hybrid DFT (HSE06) run on Ga4La2O9 (space group Pbam) finished: computed direct gap Eg^dir = 4.53 eV, computed band gap including spin-orbit coupling = 4.51 eV
HISS run on Sn2CaSrO6 (space group Imm2), using the SrPbSn2O6 cell parameters finished: computed lowest direct bandgap = 4.303 eV
DFT-PBEsol run on alpha-zirconium (space group P63/mmc) finished: computed bandgap energy = 0.00 eV [measured: band gap = 0 eV (a metal, no gap)]
DFT (r2SCAN) run on TixSc1−xB2 (x = 0.5) (space group P6/mmm), statistically disordered mixed crystal finished: mean nearest-neighbour Ti–B distance = 2.44 Å, mean nearest-neighbour Sc–B distance = 2.47 Å
r²SCAN+U run on WNiCu2O5 (space group P4/nmm) finished: largest atomic magnetic moment = 1.68 μB, magnetization = 0.00 T, absolute DOS spin polarization at EF = 0.00 %, E(lowest non-FM order) − E(FM) = -10 meV per magnetic atom
DFT (r2SCAN) run on CuIrS2 (space group C2/m) finished: single-crystal elastic constant C46 = -2.6 GPa
DFT (r2SCAN) run on Mg2InSbN4 (space group Pmn21) finished: volume = 13.9 Å3/atom
r²SCAN+rVV10 run on C2H10Br2N4OS2 (space group P2/c) finished: ΔE_hull = 95 meV per atom, atomisation energy per atom = 3.75 eV per atom, ρ = 2.14 g/cm3
DFT-PBEsol run on Ta2Hf2C3(001) surface (space group C2/m), film thickness 15.9 Å finished: workfunction = 3.91 eV
PET-OMat-S (machine-learned potential) run on Zn2Ag2Pb3P4 (space group P-3m1) finished: K0 = 59 GPa
DFT (r2SCAN) run on InAu6Y (space group Pmm2) finished: ρλ along the worst axis = 17.3 ×10⁻¹⁶ Ω m²
r²SCAN+U run on K2CuCl4 (space group P42/mnm) finished: shear elastic modulus = 5 GPa, E-modulus = 13 GPa
DFT (r2SCAN) run on ScYBa2O5 (space group Cmc21) (remark: signs depend on the cell's orientation) finished: linear electro-optic coefficient r13 = 1.93 pm/V, linear electro-optic coefficient r42 = 1.25 pm/V, linear electro-optic coefficient r23 = 1.23 pm/V, linear electro-optic coefficient r51 = 1.01 pm/V, linear electro-optic coefficient r33 = 0.20 pm/V
r²SCAN+rVV10 with HSE06 band edges run on Mg2Na14Te9 (space group P-3), missing Na atom (V_Na), 2c position, (x, y, z) = (0, 0, 0.25), growth chemical potentials minimizing the defect's E_form (remark: further charges may be stable) finished: formation energy in the 0 charge state with the Fermi level at the valence band maximum = 1.00 eV, formation energy in the -1 charge state with the Fermi level at the valence band maximum = 1.95 eV
DFT (r2SCAN) run on Y4GeCBi (space group Cmcm) finished: unscreened free-electron (Drude) plasma energy = 2.41 eV, energy of the lowest-lying plasmon = 14.31 eV, αs (opaque sample) = 58 %, T_lum (film thickness 10 nm) = 33 %, hyperbolic spectral bandwidth Δ(ħω) = 0.00 eV, average interband ε₂ between 800 and 2500 nm = 16
r²SCAN shifted to the HSE06 gap run on AcRhF7 (space group P21) finished: RI (long-wavelength limit) = 1.64, optical dielectric constant = 2.70, 589 nm refractive index = 1.68, double refraction at long wavelengths = 0.060, birefringence Δn at 589 nm = 0.072, lowest photon energy with direct absorption coefficient α_dir ≥ 1 μm⁻¹ = 2.52 eV